DFT results

Ba4FeGa2S6F4 [Pnma]
functional: DFT-r2SCAN
effective mass of electrons: 7.30 mₑ

CsCu₂SnCl₈ [P1̄]
functional: DFT-HSE06
size of the largest magnetic moment inside any copper atomic sphere: 0.34 μB
size of the largest magnetic moment inside any chlorine atomic sphere: 0.11 μB

Li₇Co(O₂)₈ [C2/m]
functional: r²SCANh
calculated band-gap energy: 0.00 eV

La₃MgAlS₇ [P6₃]
functional: r²SCAN shifted to the HSE06 gap
photon energy hν at the 1 per micron onset of direct absorption: 3.71 eV
calculated absorption threshold measured from the band-gap energy: 0.35 eV
photon energy hν at the 10 per micron onset of direct absorption: 4.07 eV
589 nm absorption coefficient due to k-conserving transitions: 0.00 per μm
η_max of an ideal 0.5 μm thick solar cell (direct transitions only): 0.4 %

Y2Mn2O7 [Fd-3m], (211) surface
functional: DFT-r2SCAN
surface energy σ: 1.88 J/m2

ordered YSb₀.₅P₀.₅ [R3̄m]
functional: r²SCAN+rVV10
average Bader volume per Y atom: 15.9 Å3
average Bader volume per Sb atom: 39.5 Å3
average Bader volume per P atom: 32.4 Å3

LiCa₂CuH₆ [Fm3̄m]
functional: DFT-r2SCAN
effective mass of electrons: 0.64 mₑ

Ag3Au3Cu [Imm2]
functional: DFT-HSE06
remark: doubtful: the cell and its end members may not have kept one structure
Ag₆Cu–Au₆Cu mixing energy (Immm endmembers as reference): -41.21 meV atom⁻¹

ordered SnS₁.₅Se₀.₅, 2D slab
functional: r²SCAN+D3(BJ)-ATM
electron affinity χ: 5.21 eV

PdF2 [P21/c]
functional: DFT-HSE06
calculated band-gap energy: 2.62 eV

BaB2Se6 [Cmce], Se vacancy, site 16g at 0.21 0.19 0.59
functional: DFT-HSE06
(1+/2+) defect level above the top of the valence band: 0.10 eV
(1+/2+) defect level below the bottom of the conduction band: 2.61 eV
(0/1+) defect level above the top of the valence band: 0.29 eV
(0/1+) defect level below the bottom of the conduction band: 2.42 eV

La₄Ti₂O₄Se₅ [Cmc2₁]
functional: DFT-r2SCAN
magnetic moment: 0.00 Bohr magnetons per atom

Fr₂Cu₃CoF₁₂ [C2/m]
functional: r²SCAN+U
saturation magnetic polarisation Js: 0.085 T
spin polarisation at the Fermi level: 100 %

wolframite-type magnesium molybdate
functional: TM
volume: 10.9 Å³ per atom
lab value: MgMoO4 (C2/m): volume = 13.23 Å³/atom (293 K, diffraction)

Ca₂NiSi₃ [Fmmm]
functional: DFT-r2SCAN
position of the reflectivity dip: 460 nm
reflectance at the dip: 35 %

RbNa₂NiO₂ [I4/mmm]
functional: DFT-r2SCAN
magnetic moment: 0.00 Bohr magnetons per atom

Cu4C4N4Se3S [R3m]
functional: DFT-HSE06
volume: 19.8 Å³ per atom

Cu2P7 [C2/m], Zr on P's site
functional: r²SCAN, against HSE06's band edges
position of the defect's donor level below E_CBM: 0.68 eV
defect acceptor level above the valence band edge: 1.21 eV
deepest defect level measured from the nearest band edge: 0.60 eV

Ca₂GaRhO₅ [Cmc2₁]
functional: r²SCAN shifted to the HSE06 gap
static refractive index n(0): 2.11
ε∞: 4.45
optical constant n at 589 nm: 2.18
zero-frequency electronic birefringence Δn(0): 0.156
Δn at 589 nm: 0.189
Abbe number: 20

CoNi₄ [I4/m], +1.5% shear deformation between [110] and [001]
functional: PBEsol+DMFT
maximum long-time d-shell magnetic moment in the paramagnetic phase: 1.263 μB
maximum equal-time d-shell moment: 1.746 μB
quasiparticle mass enhancement: 2.584

Cd₃ZnSeTe₃ [R3m], biaxially strained by -2.25% in the (101̄0) plane
functional: Stillinger-Weber (force field)
lowest Γ-point phonon frequency excluding acoustic modes (imaginary reported as negative): 39.40 cm⁻¹

Ba₂LaBiO₆ [C2/m], mobile holes (h⁺)
functional: r²SCAN + SOC
Seebeck coefficient (1e+18 cm⁻³ doping, 600 K): 814 μV/K
Seebeck coefficient (1e+19 cm⁻³ doping, 600 K): 616 μV/K
Seebeck coefficient (1e+20 cm⁻³ doping, 600 K): 418 μV/K
Seebeck coefficient (1e+21 cm⁻³ doping, 600 K): 228 μV/K

Si₂Te₂I [P1̄]
functional: r²SCAN+rVV10
distance to the convex hull: 37 meV atom⁻¹
cohesive energy per atom: 3.35 eV/atom
crystallographic density Dx: 4.10 g/cm³
energy of formation including the spin-orbit interaction: -0.124 eV/atom

LaYO2F2 [P4mm]
functional: DFT (LDA)
remark: doubtful: the cell and its end members may not have kept one structure
YOF–LaOF mixing energy (P4/nmm endmembers as reference): 31.91 meV atom⁻¹